Actinium (Ac)
First ionization potential: 519 kJ/mol

Calcium (Ca)
First ionization potential: 590 kJ/mol

Chromium (Cr)
First ionization potential: 653 kJ/mol

Polonium (Po)
First ionization potential: 812 kJ/mol

Cf
First ionization potential: 606 kJ/mol

Iron (Fe)
First ionization potential: 762 kJ/mol